Q: What does DFT-PBEsol give for monoclinic silver cadmium iodide AgCdI3 (Cc)?
A: The theoretical density is 5.36 g/cc.

Q: What does DFT-PBE give for rhombohedral magnesium nickel boride Mg2Ni3B (R-3m) (same cell size and shape as Mg2Ni3P)?
A: The mean density of states in a window of roughly ±0.2 eV centred on EF is 0.553 states/eV per atom.

In experiments on VO (face-centred cubic, Fm-3m), the formation enthalpy is -431.8 kJ/mol (298 K).
Q: What does r²SCAN+U+rVV10 give for trigonal VO (vanadium(II) oxide) (P3m1)?
A: The E_f is -2.04 eV/atom.

Task: estimate the HSE06@PBE result for tetragonal indium yttrium aluminum nitride InYAl2N4 (P-42m) (+1.5% (110) biaxial strain, out-of-plane dimension fixed).
Answer: theoretical Eg (direct) 2.751 eV

Task: estimate the r²SCAN+rVV10 result for Rb2PdI5 (P4/mmm).
Answer: theoretical density 4.49 g/cc, decomposition energy (negative if stable) 22 meV/atom, atomisation energy per atom 2.62 eV/atom and density of states at the Fermi level 0.16 per eV per atom

Task: estimate the DFT-PBE result for orthorhombic cesium manganese sulfide Cs2MnS2 (Ibam) (remark: not the ground state).
Answer: total magnetic moment per atom 1.00 μB/atom

Q: What does r²SCANh give for Ba2MgTeO6 (Fm-3m)?
A: The total magnetic moment per atom is 0.00 μB/atom.

Task: estimate the DFT-r2SCAN result for trigonal MgAgAu intermetallic (P3m1).
Answer: theoretical density 10.43 g/cc, decomposition energy (negative if stable) 60 meV/atom, atomisation energy per atom 3.01 eV/atom and density of states at the Fermi level 0.28 per eV per atom

Q: What does DFT-r2SCAN give for tetragonal barium bismuth antimonide BaBi2Sb (P42/mmc)?
A: The E_f is -0.33 eV/atom.

Q: What does DFT-r2SCAN give for trigonal TiHfCN (P3m1)?
A: The mean density of states in a window of roughly ±0.2 eV centred on EF is 0.344 states/eV per atom, the Fermi-surface average of vF is 4.511 10⁵ m/s, the orientationally averaged unscreened plasma frequency is 4.304 eV, the intraband plasma energy for polarisation parallel to the basal plane is 3.609 eV, the Drude plasma energy ħω_p along the c axis is 5.433 eV and the orientationally averaged ρλ figure of merit is 13.23 10⁻¹⁶ Ω m².

Task: estimate the MACE-MPA-0 (machine-learned potential) result for monoclinic FeMoPSb (Pm).
Answer: E_f -0.21 eV/atom

Q: What does r²SCAN+rVV10 give for orthorhombic NbPd2 intermetallic (Immm)?
A: The theoretical density is 10.98 g/cc, the decomposition energy (negative if stable) is -37 meV/atom, the atomisation energy per atom is 5.66 eV/atom and the density of states at the Fermi level is 0.58 per eV per atom.

Q: What does DFT-r2SCAN give for tetragonal CoCrO4 (cobaltous chromate) (I41md)?
A: The total magnetic moment per atom is 0.17 μB/atom.

Q: What does DFT-r2SCAN give for orthorhombic Li5S2Cl (Imm2)?
A: The E_f is -1.52 eV/atom.

Q: What does DFT-PBEsol give for Ti2SnC (P-6m2)?
A: The phonon contribution to the resistivity at room temperature along the best-conducting axis is 11.09 μΩ·cm, the resistivity anisotropy ρ_max/ρ_min is 3.25, the resistivity due to phonon scattering at 77 K, calculated with Ziman's formula is 1.38 μΩ·cm, the temperature coefficient of the phonon-limited resistivity at room temperature is 0.43 % per K, the electron mean free time in the Drude model at room temperature is 17.7 fs and the plasma frequency (PBEsol) is 4.38 eV.

Q: What does r²SCAN+U fit to orders give for tetragonal Rb2MnCl4 (dirubidium manganese tetrachloride) (I4/mmm)?
A: The magnon bandwidth from energy mapping is 11 meV, the paramagnetic Curie temperature θp by total-energy mapping of magnetic orders is -119 K, the magnon velocity vm by energy-mapping analysis is 6.1 km s⁻¹ and the Néel temperature in the mean-field approximation from a fit to the energies of magnetic configurations is 110 K.

Experimentally, ReO3 (phase not stated) has a band gap of 0 eV (metallic, no gap).
Task: estimate the DFT-PBE result for ReO3 (Pnna).
Answer: theoretical band gap 0.00 eV

As measured, Ta2O5 (Amm2) has a band gap of 4.0 eV (powder, diffuse reflectance).
Q: What does DFT-HSE06 give for Ta2O5 (Pmmn)?
A: The theoretical smallest direct band-gap energy Eg,dir is 4.52 eV.

Q: What does DFT-PBEsol give for hexagonal HfCuSn intermetallic (P63mc)?
A: The intrinsic resistivity at 300 K is 33.1 μΩ·cm.

Task: estimate the PET-MAD-S 1.6 (machine-learned potential) result for α-titanium ((0001) in-plane biaxial strain of +1.6%).
Answer: lowest zone-center optical phonon frequency (negative if imaginary) 113.0 cm-1

Q: What does DFT-PBE give for fluorite-type NbH2 (Fm-3m)?
A: The E_f is -0.24 eV/atom.

Task: estimate the r²SCAN+rVV10 result for monoclinic potassium lead sulfide K2PbS3 (Cc) (treated as non-magnetic).
Answer: bulk modulus 23 GPa

Task: estimate the DFT-r2SCAN result for the (10-10) facet of hexagonal TiS (titanium monosulphide) (P-6m2).
Answer: surface energy 1.78 J/m^2

Q: What does PET-OMAD-S (machine-learned potential) give for InGa2As3 (I-4m2) (+2.4% biaxial strain in the (001) plane, other dimensions held)?
A: The lowest zone-center optical phonon frequency (negative if imaginary) is 57.04 cm-1.

Measurements on NbIr (P4/mmm) find a volume of 15.67 Å³/atom (diffraction).
Q: What does DFT-r2SCAN give for orthorhombic NbIr intermetallic (Pnma)?
A: The V/N is 16.7 Å³ per atom.

Task: estimate the r²SCAN+U result for monoclinic cobalt manganese oxide Co2Mn3O8 (C2/m).
Answer: E_f -1.65 eV/atom

Task: estimate the a Pourbaix diagram (r²SCAN, with tabulated energies of ions and oxides) result for orthorhombic LaCu5 intermetallic (Cmcm) (pH: 7).
Answer: Pourbaix decomposition energy at pH 7 and 0 V 0.94 eV/atom, fraction of non-O, non-H atoms dissolved or released as gas at pH 7 and 0 V 17 % and volume of oxygen-bearing solid decomposition products relative to the original volume at 0 V and pH 7 0.0

Q: What does r²SCAN+U give for rhombohedral barium iron niobium oxide Ba4Fe3NbO12 (R-3m)?
A: The maximum on-site magnetic moment is 3.92 μB, the magnetic polarization J is 0.00 T and the energy gain of the FM state over the most stable alternative spin configuration is -41 meV per magnetic atom.

Q: What does DFT-r2SCAN give for VFeSb (F-43m)?
A: The shear modulus μ is 44 GPa.

Task: estimate the DFT-r2SCAN result for tetragonal SrYPb intermetallic (I4/mmm) (treated as non-magnetic).
Answer: V/N 35.1 Å³ per atom

Task: estimate the r²SCAN+U result for rhombohedral rubidium chromium fluoride Rb3Cr4F12 (R-3).
Answer: maximum on-site magnetic moment 3.12 μB, magnetic polarization J 0.62 T and energy gain of the FM state over the most stable alternative spin configuration 11.1 meV per magnetic atom

Task: estimate the GW (G₀W₀@PBE) result for half-Heusler titanium cobalt antimonide (8 GPa).
Answer: theoretical Eg (direct) 2.053 eV